Calculated properties

Formula  Space group  Case  Theory  Remark  Result  experiment
Ni2Pd3Au2O8  P-1, triclinic  -  r2SCAN+U  -  mean atomic volume 13.8 Å^3/atom  -
Pb5Te3I4  P-1  -  r2SCAN+rVV10  -  magnetization M 0.00 μ_B/atom  -
Tl2InGaSe4  I-42m  -  PBEsol  -  mean atomic volume 26.3 Å^3/atom  -
SrAs  P-6m2, hexagonal  -  PBEsol  -  mean atomic volume 29.8 Å^3/atom  -
RaCa2F6  Immm, orthorhombic  -  HSE06  -  enthalpy of formation -3.95 eV/atom  -
Ta6CN2  P-31m  -  r2SCAN  -  magnetization M 0.00 μ_B/atom  -
V4Ni5Sb5  I-4  -  r2SCAN+rVV10  the magnetic order is undecided  magnetization M 0.00 μ_B/atom  -
ScAlF6  R-3, rhombohedral  -  HSE06  -  computed E_gap 9.41 eV  -
La3In4Cl  I4/mcm  -  PET-OMat-S (machine-learned potential)  -  lowest zone-center optical phonon frequency (negative if imaginary) 51.78 cm-1  -
alpha′-Ag3In  Pm-3m, cubic  (001)-plane biaxial strain: -1%  PBEsol+D3(BJ)  -  average v_F 12.32 10⁵ m/s  -
La5Tl2  I4/mmm, tetragonal  -  PBE  -  magnetization M 0.00 μ_B/atom  -
InGaN2  Pna2_1, orthorhombic  -  LDA  -  mass density 6.85 g/cm³  -
ThRhGeH  P-6m2  -  r2SCAN  -  magnetization M 0.00 μ_B/atom  -
U4Ru7As6  Im-3m  -  PBE  -  max. atomic moment 1.56 μB; spontaneous magnetization 0.00 T; abs(P(E_F)) 0.0 %; ferromagnetic stabilization energy relative to the lowest competing magnetic order -14 meV per magnetic atom  -
rutile MgF2  P4_2/mnm, tetragonal  external pressure of 2 GPa  PBE+D3(BJ)  -  hole conductivity effective mass (directional harmonic mean) 2.789 m_e  -
Ba4Ti3Si3O16  Cmc21  -  HSE06  -  computed minimum direct band gap 5.75 eV  -
wurtzite SiGe  P6_3mc, hexagonal  (0001)-plane biaxial strain: +2.4%  PBEsol  -  bulk elastic modulus 67 GPa  -
Be2SeS  P-4m2, tetragonal  superlattice with a 3 + 3 repeat  PET-OMAD-S (machine-learned potential)  -  mean atomic volume 15.5 Å^3/atom  -
Sr2CuTaO6  I4/m  -  r2SCAN  -  mass density 7.03 g/cm³; decomposition energy (negative if stable) 26 meV/atom; cohesive energy 5.89 eV/atom  -
CuAu-ordered GaAlAs2  P-4m2, tetragonal  (110)-plane biaxial strain: +1.2%  PET-MAD-S 1.6 (machine-learned potential)  -  directionally averaged lattice thermal conductivity κ_L at room temperature 39.77 W/mK; phonon thermal conductivity perpendicular to the c-axis at room temperature 41.49 W/mK; c-axis κ_lat at room temperature 36.31 W/mK; average lattice thermal conductivity of the isotopically pure crystal at room temperature 40.53 W/mK  unstrained Al0.5Ga0.5As (alloy, F-43m): thermal conductivity = 11 W/(m K) (alloy)
LiGeBr3  R-3, rhombohedral  -  r2SCAN+rVV10  -  static ε_r 20.7  -
C40 TaSi2  -  -  PBEsol  -  bulk elastic modulus 198 GPa  bulk modulus = 192.5 GPa (295 K, resonant ultrasound spectroscopy)
AlVO4  Cmcm, orthorhombic  -  HSE06  -  computed E_gap 4.76 eV  -
YIn2AlO6  R3, rhombohedral  Ce_Y defect, 25% Ce doping  r2SCAN  -  net spin magnetization integrated over the cell 0.926 μB; highest spin magnetic moment among all atomic sites 0.833 μB  -